Computed values

## C5H5NO3SZn (space group P21/c)
r2SCAN+rVV10 results
elastic constant (C46): -1.2 GPa

## rubidium copper tantalum selenide (Rb₂CuTaSe₄) (space group Fddd), F-on-Se substitution
r2SCAN+rVV10 with HSE06 band edges results
zero phonon line (hole capture at charge 0): 1.70 eV
relaxation energy (hole capture at charge 0): 0.61 eV
mean phonon energy (hole capture at charge 0): 23 meV
lower bound on the Huang Rhys factor (hole capture at charge 0): 27.0
classical barrier to nonradiative capture (hole capture at charge 0): 0.48 eV
emission peak if radiative (hole capture at charge 0): 1.09 eV

## ruthenium germanide (Ru₃Ge) (space group P2₁)
r2SCAN meta-GGA results
energy of formation: -0.1 eV per atom

## mercury indium telluride (HgIn₂Te₄) (space group P2₁2₁2₁)
HSE06 hybrid DFT results
calculated band gap: 1.1 eV
experiment: HgIn2Te4 (I-4): band gap = 0.86 eV

## wurtzite InAs (space group P63mc)
DFT (PBEsol) results
remark: without LO-TO splitting
top optical phonon: 213 cm⁻¹
experiment: InAs (P63mc): highest zone-centre phonon = 217.2 cm⁻¹ (nanostructure, 78 K, Raman scattering)

## AcAgOSe (space group P4/nmm), +1.5% biaxial strain in the (110) plane
r2SCAN meta-GGA results
static permittivity: 21

## HfSi₂GeO₈ (space group Cmm2)
DFT (PBEsol) results
transverse speed of sound in a polycrystal: 4.732 km/s
elastic Debye temperature: 742.4 K

## Nb2Ru2Ir (space group I4/mmm)
r2SCAN meta-GGA results
net moment: 0.0 μB per atom

## Te₂O₃F₂ (space group P1̄)
rev-vdW-DF2 results
onset of strong absorption (10 per μm): 3.531 eV
reflectance at 589 nm: 16.83 %
refractive index at 589 nm: 2.391
extinction coefficient at 589 nm: 0.000
refractive index at 193 nm: 2.127
extinction coefficient at 193 nm: 1.469

## Sc6Ni16Si7 (space group Fm-3m)
r2SCAN meta-GGA results
magnetisation: 0.032 T
spin polarisation at Fermi level: 3 %

## tilasite (CaMg(AsO₄)F), Si-on-As substitution
r2SCAN with HSE06 band edges results
remark: further charges may be stable
emission width at 300 K (electron capture at charge 0): 0.76 eV

## Zr2Ru5Ga2 (space group Cmcm), (110) surface
r2SCAN meta-GGA results
surface energy: 2.2 J/m²

## Ti-Ta-Mn compound Ti₂TaMn₂ (space group Cmcm)
r2SCAN meta-GGA results
nearest neighbours (Ti–Mn): 2.47 Å
nearest neighbours (Ta–Mn): 2.54 Å

## Sr-Pd-Pt-Bi compound Sr₂PdPt₃Bi₄ (space group P4̄m2)
HSE06 hybrid DFT results
calculated band gap: 0.0 eV

## Mg5InSn6 (space group Immm)
r2SCAN meta-GGA results
states at Fermi level with spin-orbit coupling: 0.36 per eV per atom

## famatinite-type Cu₃AsSe₄
r2SCAN meta-GGA results
vibrational free energy (50 K): 25 meV/atom
vibrational free energy (100 K): 20 meV/atom
vibrational free energy (200 K): -3 meV/atom
vibrational free energy (298 K): -37 meV/atom
vibrational free energy (600 K): -186 meV/atom
vibrational free energy (1000 K): -443 meV/atom

## Ca₄GeN₄ (space group P2₁/c), N monovacancy, 4e site (0.09, 0.75, 0.51)
r2SCAN with HSE06 band edges results
remark: further charges may be stable
emission width at 300 K (electron capture at charge +2): 0.47 eV

## potassium palladium antimonide (KPdSb₂) (space group R3m)
r2SCAN+rVV10 results
states at the Fermi level per eV per atom of its element (Pd 4d): 0.094
states at the Fermi level per eV per atom of its element (Sb 5s): 0.021
states at the Fermi level per eV per atom of its element (Sb 5p): 0.41

## barium lanthanum zinc oxide (BaLa₂ZnO₅) (space group I4/mcm), at a temperature of 300 K
r2SCAN meta-GGA results
median free path (heat carriers): 15 nm
median speed (heat carriers): 2.4 km/s
median lifetime (heat carriers): 6.3 ps

## strontium gallium germanide (SrGa₂Ge₂) (space group P3̄m1)
r2SCAN meta-GGA results
resistivity times mean free path along worst axis: 78.9 ×10⁻¹⁶ Ω m²

## strontium gold phosphide (Sr₈AuP₅) (space group I4̄)
r2SCAN+rVV10 results
calculated band gap: 1.3 eV

## barium gold germanide (Ba₂AuGe₃) (space group Fmmm)
r2SCAN meta-GGA results
nearest neighbours (Ge–Ge): 2.51 Å
nearest neighbours (Au–Ge): 2.57 Å
nearest neighbours (Ba–Ge): 3.51 Å
nearest neighbours (Ba–Au): 3.56 Å

## La₃Sb₂Te (space group Immm)
r2SCAN+rVV10 results
states at the Fermi level: 0.35 per eV per atom

## AlGeTe (space group R3̄m), at a temperature of 600 K
r2SCAN+rVV10 results
lattice thermal conductivity (a): 12 W/(m K)
lattice thermal conductivity (b): 12 W/(m K)
lattice thermal conductivity (c): 0.89 W/(m K)

## CuGeIrS₄ (space group Imma)
HSE06 + SOC results
undoped carriers of each sign (900 K): 2.7e+16 per cm³

## cobalt antimonide (Co₅Sb₄) (space group I4/m)
r2SCAN meta-GGA results
density of states within about 0.4 eV of the Fermi level: 0.746 states/eV per atom
spin polarisation near the Fermi level: -39.11 %
largest spin moment on one atom: 1.765 μB

## potassium cadmium oxide (K₂CdO₂) (space group Pbcn)
r2SCAN shifted to the HSE06 gap results
refractive index at long wavelengths: 1.81
electronic permittivity: 3.29
refractive index at 589 nm: 1.89
birefringence at long wavelengths: 0.121
birefringence at 589 nm: 0.130
Abbe number: 11

## Rb₂Se(111) (Fm3̄m) on BaSnO₃(100) (Pm3̄m)
r2SCAN+rVV10 with HSE06 band edges results
valence offset (film less substrate): 1.65 eV
conduction offset (film less substrate): 1.70 eV

## bismuth magnesium oxide (Bi₂Mg₄O₉) (space group P3̄c1), electron transport
r2SCAN + SOC results
Seebeck coefficient at 900 K (doping 1e+18 per cm³): -503 μV/K

## silicon dioxide (space group Ibam), neutral O monovacancy, 8j, frac. coords. 0.08 0.29 0, μ_O at the O-rich limit
r2SCAN meta-GGA results
defect formation energy: 5.6 eV

## barium manganese vanadium oxide (BaMn₂V₂O₈) (space group I4₁/acd)
r2SCAN+U results
distance to the next valence band of its spin: 0.00 eV

## Y2AlN3 (space group Immm), +2.4% biaxial strain in the (010) plane, other dimensions held
DFT (PBEsol) results
remark: doubtful
mean electronic relative permittivity: 9.135
long-wavelength refractive index (mean over directions): 3.022